Computed values

formula	symmetry	system	method	result	experimental value
Ag₃F₂	#12	-	PBEsol, quasi-harmonic to first order, at constant pressure	constant-pressure heat capacity at 300 K calculated with PBEsol 120.0 J/(mol K)	-
β1-NiZn	P4/mmm	-	PET-OMAD-S (machine-learned potential)	min. optical phonon freq. at Γ (imag. as negative) 219.8 cm^-1; mean linear expansion coefficient α at 300 K 11.57 10⁻⁶/K; average Grüneisen parameter at 300 K 1.657; isobaric heat capacity C_p at T = 300 K 47.36 J/(mol K); S(298.15 K) 60.12 J/(mol K)	-
ordered NaBr₀.₇₅Cl₀.₂₅	#221	-	PBEsol	mean linear expansion coefficient α at 300 K 40.76 10⁻⁶/K; average Grüneisen parameter at 300 K 1.749; isobaric heat capacity C_p at T = 300 K 51.52 J/(mol K); S(298.15 K) 83.10 J/(mol K)	-
ordered SrSe₀.₂₅S₀.₇₅	#221	-	PET-OMAD-S (machine-learned potential)	mean linear expansion coefficient α at 300 K 14.95 10⁻⁶/K; average Grüneisen parameter at 300 K 1.509; isobaric heat capacity C_p at T = 300 K 48.68 J/(mol K); S(298.15 K) 72.52 J/(mol K)	-
SnPdMg	#216	-	r²SCAN, harmonic, at constant volume	C_V(298 K) from r2SCAN harmonic phonons 71.4 J/(mol K)	-
Zr₅BBi₃	#193	-	a learned potential, quasi-harmonic to first order, at constant pressure, on a structure that the potential relaxed and DFT didn't	heat capacity at constant pressure at 300 K by a learned potential 211.5 J/(mol K)	-
ordered AlSb₀.₅P₀.₅	#115	-	PBE	mean linear expansion coefficient α at 300 K 4.658 10⁻⁶/K; average Grüneisen parameter at 300 K 0.604; isobaric heat capacity C_p at T = 300 K 44.12 J/(mol K); S(298.15 K) 54.94 J/(mol K)	-
B2 Mo₀.₅W₀.₅ (MoW)	-	-	PET-OMAD-S (machine-learned potential)	mean linear expansion coefficient α at 300 K 5.401 10⁻⁶/K; average Grüneisen parameter at 300 K 1.800; isobaric heat capacity C_p at T = 300 K 47.30 J/(mol K); S(298.15 K) 62.48 J/(mol K)	-
zinc-blende InSb	F-43m	-	PBEsol	mean linear expansion coefficient α at 300 K 5.330 10⁻⁶/K; average Grüneisen parameter at 300 K 0.590; isobaric heat capacity C_p at T = 300 K 48.50 J/(mol K); S(298.15 K) 88.82 J/(mol K)	linear thermal expansion coefficient 5.04 10⁻⁶/K (300 K, handbook value), Grüneisen parameter 0.8, heat capacity 49.5 J/(mol K) (298.15 K), standard entropy 86.2 J/(mol K) (298.15 K)
La7Mo7O30	R-3	-	harmonic phonons (r²SCAN+U, with PBEsol+U's Born charges)	average phonon frequency (r2SCAN+U) 351 cm^-1; highest lattice vibrational frequency from r2SCAN with a Hubbard U correction 877 cm^-1; r2SCAN+U ZPE 65.2 meV atom⁻¹; harmonic lattice specific heat at T = 298 K at the r²SCAN+U level 845 J/(mol K)	-
BaRh2Ge2	I4/mmm	-	PBEsol, harmonic, at constant volume	constant-volume heat capacity at 298 K (PBEsol, harmonic approximation) 118.0 J/(mol K)	-
YNiH4	Cmcm	element: Ni	r²SCAN, harmonic, at constant volume	C_V(298 K) from r2SCAN harmonic phonons 71.4 J/(mol K)	-
NaPd2In	I4/mmm	-	a learned potential, harmonic, on a structure that the potential relaxed and DFT didn't	MLIP ratio of the top to the bottom of the first phonon gap (1 if gapless) 1.53; ZPE (MLIP) 27.1 meV atom⁻¹; S_vib (298 K, MLIP) 149.2 J/(mol K)	-
argutite (GeO₂)	-	under 8 GPa	PET-OMAD-S (machine-learned potential)	S(298.15 K) 41.52 J/(mol K)	GeO2 (tetragonal, P42/mnm) at ambient pressure: standard entropy 39.71 J/(mol K) (298 K)
antifluorite K2Se	Fm-3m	-	PET-OMAD-S (machine-learned potential)	min. optical phonon freq. at Γ (imag. as negative) 115.8 cm^-1; mean linear expansion coefficient α at 300 K 30.40 10⁻⁶/K; average Grüneisen parameter at 300 K 1.396; isobaric heat capacity C_p at T = 300 K 76.14 J/(mol K); S(298.15 K) 135.90 J/(mol K)	-
rutile SnO2	P42/mnm	-	PBEsol	mean linear expansion coefficient α at 300 K 3.726 10⁻⁶/K; average Grüneisen parameter at 300 K 0.815; isobaric heat capacity C_p at T = 300 K 56.64 J/(mol K); S(298.15 K) 55.23 J/(mol K)	linear thermal expansion coefficient 3.37 10⁻⁶/K (tetragonal, 298 to 773 K), Grüneisen parameter 0.88, heat capacity 52.59 J/(mol K) (cassiterite, 298 K), standard entropy 49 J/(mol K) (tetragonal, 298.15 K)